cubic scandium monoselenide in Fm-3m, #225, using the LaSe cell parameters by LDA (remark: without LO-TO splitting) -> ω_max(Γ) 84 cm⁻¹
scheelite-type barium molybdate(VI) in I4_1/a, #88 by PBEsol (remark: without LO-TO splitting) -> ω_max(Γ) 886 cm⁻¹; vs experiment: highest zone-centre phonon = 892 cm⁻¹ (spontaneous Raman)
hexagonal Ga2Y in P6/mmm, #191, (0001) in-plane biaxial strain of +3.6%, no out-of-plane cell relaxation by PBEsol (remark: without LO-TO splitting) -> ω_max(Γ) 235 cm⁻¹
rutile osmium(IV) oxide, at 7.5 GPa by PBEsol (remark: without LO-TO splitting) -> ω_max(Γ) 779 cm⁻¹; vs experiment: OsO2 (P42/mnm) at ambient pressure: highest zone-centre phonon = 725 cm⁻¹ (single crystal, 295 K, Raman)
Pb(OH)2 in Fdd2 by r2SCAN+rVV10 (remark: without LO-TO splitting) -> ω_max(Γ) 3552 cm⁻¹
wurtzite boron monophosphide in P6_3mc, #186, under biaxial strain of +2% in the (0001) plane by GFN1-xTB (tight binding) (remark: without LO-TO splitting) -> ω_max(Γ) 770 cm⁻¹; vs experiment: unstrained BP (zinc blende, F-43m): highest zone-centre phonon = 794 cm⁻¹ (300 K, Raman scattering)
diamond cubic Si in Fd-3m, at 8 GPa by PBEsol (remark: without LO-TO splitting) -> ω_max(Γ) 548 cm⁻¹; vs experiment: Si (diamond cubic, Fd-3m) at ambient pressure: highest zone-centre phonon = 520 cm⁻¹ (single crystal, micro-Raman)
B2 cobalt monoaluminide, uniaxial ε_[110] = +2.25%, ε_⊥ = 0 by EAM (force field) (remark: without LO-TO splitting) -> ω_max(Γ) 378 cm⁻¹
VAs in P63/mmc by PBEsol (remark: without LO-TO splitting) -> ω_max(Γ) 310 cm⁻¹
hexagonal Si2TaV in P-6m2, #187 by PBEsol (remark: without LO-TO splitting) -> ω_max(Γ) 502 cm⁻¹
rhombohedral CaNa4Sb2 in R-3m, #166 by r2SCAN+rVV10 (remark: without LO-TO splitting) -> ω_max(Γ) 224 cm⁻¹
rock salt vanadium(IV) carbide in Fm-3m, #225 by PBE (remark: without LO-TO splitting) -> ω_max(Γ) 544 cm⁻¹
NiSi2 in Fm-3m, at 4 GPa by PBEsol (remark: without LO-TO splitting) -> ω_max(Γ) 346 cm⁻¹
tetragonal B2NP in P-4m2, #115 by LDA (remark: without LO-TO splitting) -> ω_max(Γ) 923 cm⁻¹
orthorhombic Al2TaTi in Pmmm, #47 by PET-OMat-S (machine-learned potential) (remark: without LO-TO splitting) -> ω_max(Γ) 310 cm⁻¹
cubic strontium hafnium oxide, -0.8% uniaxial strain parallel to [110] by PBE (remark: without LO-TO splitting) -> ω_max(Γ) 579 cm⁻¹